Simulation summary

Crystal; Symmetry; System; Method; Remark; Calculated band-gap energy [eV]; experiment
Sr2InNbO6; #14; -; r2SCANh; -; 5.14; -
CaSi2; Fm-3m; -; WC; -; 0.00; CaSi2 (Cc type, tetragonal): band gap = 0 eV (a metal, no gap)
NaCaVO4; #63; -; HSE06 hybrid DFT; -; 5.32; -
3R-MoSSe; R3m; sheet, 4 layers; HSE06 hybrid DFT; doubtful: the step to a band edge, which was taken from another method's bands, may not hold here; 0.22; MoSSe (Janus 1H monolayer, P3m1): optical gap = 1.75 eV (monolayer, 77 K, photoluminescence)
Cr2NbWO8; #65; -; HSE06 hybrid DFT; -; 0.00; -
hexagonal close-packed Tl; -; at 2 GPa; GGA-PBE; -; 0.00; Tl (P63/mmc) at ambient pressure: band gap = 0 eV (a metal, no gap)
c-BN; -; -; HSE06 hybrid DFT; -; 5.82; band gap = 6.4 eV (zincblende, 300 K, indirect)
BaCu2Se2; #139; -; r2SCAN meta-GGA; -; 0.70; BaCu2Se2 (Pnma): band gap = 1.8 eV (powder, 295 K, diffuse reflectance)
LaSnScTiO6; F-43m; on the lattice of LaSnAlTiO6; GGA-PBE; -; 2.19; -
BaTh2TeSe4; #26; -; r2SCAN+rVV10; -; 1.12; -
PbTaF7; #4; -; r2SCAN meta-GGA; -; 4.93; -
matlockite-type SrFCl; #129; -; HSEsol; -; 7.18; -
ZrSnS4; P-3m1; -; r2SCAN+rVV10; -; 1.23; -
MgHfF6; Fm-3m; -; r2SCAN0; -; 11.02; -
Rb4Cr6S7; Amm2; -; r2SCAN+rVV10; -; 0.16; -
Ta2Ni3S8; #55; -; an optimally tuned hybrid with spin-orbit coupling; -; 1.06; -